C
Atomic electron affinity: 122 kJ/mol

Sn
Atomic electron affinity: 107 kJ/mol

Br
Atomic electron affinity: 325 kJ/mol

V
Atomic electron affinity: 51 kJ/mol

Zn
Atomic electron affinity: no stable anion

Pr
Atomic electron affinity: 11 kJ/mol